Values from experiment

[experimental] CrC (NaCl type, Fm-3m, Z = 4): unit cell volume = 65.45 Å³, or 8.18 Å³ per atom
[experimental] TlBa2Ca2Cu3O9 (tetragonal, P4/mmm, Z = 1): unit cell volume = 236.2 Å³, or 13.90 Å³ per atom
[experimental] Mn (A12, I-43m, 58 atoms per cell, 293 K): unit cell volume = 703.5 Å³, or 12.13 Å³ per atom
[experimental] C7H9BrClNO4 (P-1, 46 atoms per cell, 298 K, diffraction): unit cell volume = 522.8 Å³, or 11.36 Å³ per atom
[experimental] ZrSiTe (P4/nmm, Z = 2, diffraction): unit cell volume = 129.5 Å³, or 21.58 Å³ per atom
[experimental] Mn3GaC (Pm-3m, 5 atoms per cell, diffraction): unit cell volume = 59.14 Å³, or 11.83 Å³ per atom
[experimental] C8H6O6Pb (P-1, Z = 2, 293 K, diffraction): unit cell volume = 434.7 Å³, or 10.35 Å³ per atom
[experimental] UAl2 (fcc, Fd-3m, Z = 8): unit cell volume = 476.6 Å³, or 19.86 Å³ per atom